First-principles data

## CsTi₂OSe₂ (space group P4/mmm, No. 123)
r²SCAN results
magnetization M: 0.0 μB per atom

## Tl2UO6 (space group P321)
r²SCAN results
magnetization M: 0.0 μB per atom

## La₂FeIr₄Sn₃ (space group P4̄m2, No. 115)
r²SCAN results
magnetization M: 0.3 μB per atom

## ThFe4P2 (space group Pnnm)
r²SCAN results
magnetization M: 0.0 μB per atom

## Y2VPd9 (space group P4/mmm)
r²SCAN results
magnetization M: 0.0 μB per atom

## inverse Heusler Fe₂RuSi
r²SCAN results
magnetization M: 1.3 μB per atom
measured: Fe2RuSi (Fm-3m): saturation moment per atom = 1.218 μB (saturation magnetization at 5 K)

## spinel HgCr₂S₄
PBE+D3 results
remark: D3 may have made this false
magnetization M: 0.9 μB per atom
measured: saturation moment per atom = 0.757 μB (spinel, 4 K)

## K4CdP2 (space group R-3m)
HSE06 results
magnetization M: 0.0 μB per atom

## NaCoF₆ (space group R3̄, No. 148), with the lattice vectors of NaIrF₆
PBEsol results
remark: doubtful: it relaxed to a cell whose proportions differ from the given one's by over 8%
magnetization M: 0.2 μB per atom

## CuGa₂AsS₂ (space group I4̄m2, No. 119)
r²SCAN results
magnetization M: 0.0 μB per atom

## TbCoSi₃ (space group I4mm, No. 107)
r²SCAN results
remark: 4f moments left out
magnetization M: 0.0 μB per atom

## Ag₂As₂O₇ (space group C2/m, No. 12)
r²SCAN results
magnetization M: 0.0 μB per atom

## CuNiMnO₄ (space group Imma, No. 74)
r2SCAN+U results
magnetization M: 0.6 μB per atom

## KBaFeRu₃As₄ (space group Pmm2, No. 25)
r²SCAN results
magnetization M: 0.0 μB per atom

## CeTiN₂ (space group Pnma, No. 62)
r²SCAN results
remark: the magnetic order is undecided
magnetization M: 0.0 μB per atom

## Sr₄HgSi (space group P2₁/m, No. 11)
r²SCAN results
magnetization M: 0.0 μB per atom